Crystal  Symmetry  Case  Functional  Remark  Result  experiment
Sc9Hf2Zr  P4/mmm  -  r2SCAN  -  ΔE_hull 113 meV per atom; cohesive energy 4.45 eV per atom; DOS at E_F 0.99 per eV per atom; γ_bare 28.1 mJ/(mol K²); calculated density 4.90 g/cm^3; ΔE_f with SOC 0.107 eV per atom  -
LaAl  Pbcm  -  r2SCAN  -  ΔE_hull 0.0 meV per atom; cohesive energy 4.22 eV per atom; DOS at E_F 0.30 per eV per atom; γ_bare 1.44 mJ/(mol K²); calculated density 5.16 g/cm^3  LaAl (Cmcm): Sommerfeld coefficient 2 mJ/(mol K²) (from the low-temperature heat capacity, on a single crystal); LaAl (Cmcm): density 5.145 g/cm³ (X-ray density)
Ni3ZnGa3  R-3m  -  r2SCAN  -  ΔE_hull 84 meV per atom; cohesive energy 3.73 eV per atom; DOS at E_F 0.49 per eV per atom; γ_bare 8.05 mJ/(mol K²); calculated density 8.15 g/cm^3  Ni3ZnGa3 (Ga4Ni3 type, Ia-3d): density 8.01 g/cm³ (X-ray diffraction)
intermetallic Rh6CoNi  P4/mmm, no. 123  superlattice period 1 + 1  PBEsol+DMFT  -  Sommerfeld coefficient γ 56.936 mJ/(mol K²)  -
CoAu2CuBi2  C2/m  -  PBEsol+DMFT  -  Sommerfeld coefficient γ 17.580 mJ/(mol K²)  -
MgPt5As (magnesium platinum arsenide)  P4/mmm, no. 123  -  r2SCAN  -  molar heat capacity at constant volume at 50 K 65.1 J/(mol K); molar heat capacity at constant volume at 100 K 121.8 J/(mol K); molar heat capacity at constant volume at 200 K 157.5 J/(mol K); molar heat capacity at constant volume at 298 K 166.6 J/(mol K); molar heat capacity at constant volume at 600 K 172.2 J/(mol K); molar heat capacity at constant volume at 1000 K 173.6 J/(mol K)  -
AgBi2RuO8 (silver bismuth ruthenium oxide)  Cmmm, no. 65  -  r2SCAN  -  ΔE_hull 80 meV per atom; cohesive energy 3.86 eV per atom; DOS at E_F 0.15 per eV per atom; γ_bare 4.3 mJ/(mol K²); calculated density 8.01 g/cm^3; ΔE_f with SOC -0.745 eV per atom  -
intermetallic FeNi4Ga  C2/m, no. 12  -  r2SCAN  -  ΔE_hull 81 meV per atom; cohesive energy 4.50 eV per atom; DOS at E_F 0.67 per eV per atom; γ_bare 9.42 mJ/(mol K²); calculated density 8.91 g/cm^3  -
intermetallic Ca2In7Sn2  C2/m, no. 12  -  r2SCAN  -  ΔE_hull 86 meV per atom; cohesive energy 2.74 eV per atom; DOS at E_F 0.42 per eV per atom; γ_bare 11.0 mJ/(mol K²); calculated density 6.17 g/cm^3; ΔE_f with SOC -0.240 eV per atom  -
Au4BiSb  F-43m  -  r2SCAN  -  ΔE_hull 103 meV per atom; cohesive energy 3.00 eV per atom; DOS at E_F 0.23 per eV per atom; γ_bare 3.30 mJ/(mol K²); calculated density 14.6 g/cm^3; ΔE_f with SOC 0.109 eV per atom  -
Cu6CeO8I  Fm-3m, no. 225  -  r2SCAN  -  ΔE_hull 5 meV per atom; cohesive energy 4.48 eV per atom; DOS at E_F 0.10 per eV per atom; γ_bare 3.7 mJ/(mol K²); calculated density 6.36 g/cm^3; ΔE_f with SOC -1.271 eV per atom  -
Ni4ZnB (nickel zinc boride)  Immm, no. 71  -  r2SCAN  -  ΔE_hull 96 meV per atom; cohesive energy 4.54 eV per atom; DOS at E_F 0.50 per eV per atom; γ_bare 7.02 mJ/(mol K²); calculated density 8.46 g/cm^3  -
Tb2OS2  P21/c  -  r2SCAN  -  molar heat capacity at constant volume at 50 K 27.5 J/(mol K); molar heat capacity at constant volume at 100 K 63.0 J/(mol K); molar heat capacity at constant volume at 200 K 98.0 J/(mol K); molar heat capacity at constant volume at 298 K 110.5 J/(mol K); molar heat capacity at constant volume at 600 K 121.0 J/(mol K); molar heat capacity at constant volume at 1000 K 123.5 J/(mol K)  -
intermetallic MnGa2Al6  P-62c, no. 190  -  PBEsol+DMFT  -  Sommerfeld coefficient γ 7.335 mJ/(mol K²)  -
a-As0.4Se0.4Ge0.2  -  -  r²SCAN+rVV10  a learned potential made the glass  vibrational entropy (300 K) 4.69 k_B per atom; zero-point vibrational energy 28.3 meV per atom  -
Ni3Mn3AsP2  P-62m, no. 189  -  r2SCAN  -  ΔE_hull 25 meV per atom; cohesive energy 4.24 eV per atom; DOS at E_F 0.41 per eV per atom; γ_bare 8.73 mJ/(mol K²); calculated density 7.00 g/cm^3  -
LaScCu2  P4/mmm  -  r2SCAN  -  ΔE_hull 42 meV per atom; cohesive energy 4.11 eV per atom; DOS at E_F 0.75 per eV per atom; γ_bare 7.08 mJ/(mol K²); calculated density 6.41 g/cm^3  -
Ba2AgGa4Si3 (barium silver gallium silicide)  P-4m2, no. 115  -  r2SCAN  -  ΔE_hull 102 meV per atom; cohesive energy 3.54 eV per atom; DOS at E_F 0.39 per eV per atom; γ_bare 9.1 mJ/(mol K²); calculated density 5.65 g/cm^3  -
intermetallic MgZn2Al3  Immm, no. 71  -  r2SCAN  -  ΔE_hull 78 meV per atom; cohesive energy 2.58 eV per atom; DOS at E_F 0.30 per eV per atom; γ_bare 4.20 mJ/(mol K²); calculated density 3.81 g/cm^3  -
intermetallic ZrCu5  F-43m, no. 216  -  r2SCAN  -  ΔE_hull 1 meV per atom; cohesive energy 4.33 eV per atom; DOS at E_F 0.63 per eV per atom; γ_bare 8.94 mJ/(mol K²); calculated density 8.55 g/cm^3  -
Sc3GaO6 (scandium gallium oxide)  R-3, no. 148  -  r2SCAN  -  V(300 K) 11.48 Å^3/atom; density at 300 K 4.35 g/cm^3; static bulk modulus 189 GPa; volumetric elastic modulus at 0 K 184 GPa; volumetric elastic modulus at 300 K 182 GPa; constant-pressure heat capacity at 300 K 191 J/(mol K)  -
U2Cu4As5  I4/mmm  -  r2SCAN  -  ΔE_hull 3 meV per atom; cohesive energy 4.23 eV per atom; DOS at E_F 0.48 per eV per atom; γ_bare 12.4 mJ/(mol K²); calculated density 9.32 g/cm^3; ΔE_f with SOC -0.509 eV per atom  -
Hf3Zr3NiSb2 (hafnium zirconium nickel antimonide)  P-62m, no. 189  -  r2SCAN  -  ΔE_hull 0.0 meV per atom; cohesive energy 5.75 eV per atom; DOS at E_F 0.60 per eV per atom; γ_bare 12.69 mJ/(mol K²); calculated density 9.80 g/cm^3; ΔE_f with SOC -0.650 eV per atom  -
I-phase MoCu2S4  -  -  r²SCAN+rVV10  -  molar heat capacity at constant volume at 50 K 39.9 J/(mol K); molar heat capacity at constant volume at 100 K 86.1 J/(mol K); molar heat capacity at constant volume at 200 K 135.8 J/(mol K); molar heat capacity at constant volume at 298 K 154.0 J/(mol K); molar heat capacity at constant volume at 600 K 168.7 J/(mol K); molar heat capacity at constant volume at 1000 K 172.2 J/(mol K)  -
intermetallic Ti2NiGa  P4/mmm, no. 123  -  r2SCAN  -  ΔE_hull 78 meV per atom; cohesive energy 4.64 eV per atom; DOS at E_F 0.52 per eV per atom; γ_bare 4.92 mJ/(mol K²); calculated density 6.45 g/cm^3  -
Pd5TlSb (palladium thallium antimonide)  P4/mmm, no. 123  -  r2SCAN  -  ΔE_hull 0.0 meV per atom; cohesive energy 3.96 eV per atom; DOS at E_F 0.17 per eV per atom; γ_bare 2.87 mJ/(mol K²); calculated density 11.55 g/cm^3; ΔE_f with SOC -0.363 eV per atom  -
intermetallic CoAg  P3m1, no. 156  (11-20) surface plane, film 4.0 angstroms in thickness  PBEsol+DMFT  -  Sommerfeld coefficient γ 93.68 mJ/(mol K²)  -
intermetallic La2CuIn7  P4mm, no. 99  -  r2SCAN  -  ΔE_hull 55 meV per atom; cohesive energy 3.29 eV per atom; DOS at E_F 0.30 per eV per atom; γ_bare 7.1 mJ/(mol K²); calculated density 7.37 g/cm^3  -
intermetallic ScMgPtAg  F-43m, no. 216  -  r2SCAN  -  ΔE_hull 41 meV per atom; cohesive energy 4.30 eV per atom; DOS at E_F 0.54 per eV per atom; γ_bare 5.04 mJ/(mol K²); calculated density 8.79 g/cm^3; ΔE_f with SOC -0.712 eV per atom  -
ZrHfCB  P4/mmm, no. 123  -  PBEsol  -  entropy at 298.15 K 77.52 J/(mol K)  -
PtIn2Bi2Se2  C2/m  -  r²SCAN+rVV10  -  ΔE_hull 60 meV per atom; cohesive energy 3.56 eV per atom; DOS at E_F 0.34 per eV per atom; γ_bare 5.53 mJ/(mol K²); calculated density 8.96 g/cm^3; ΔE_f with SOC -0.428 eV per atom  -
LaZnBi2  P4/nmm  -  r²SCAN+rVV10  -  ΔE_hull 80 meV per atom; cohesive energy 3.36 eV per atom; DOS at E_F 0.38 per eV per atom; γ_bare 3.60 mJ/(mol K²); calculated density 9.33 g/cm^3; ΔE_f with SOC -0.586 eV per atom  -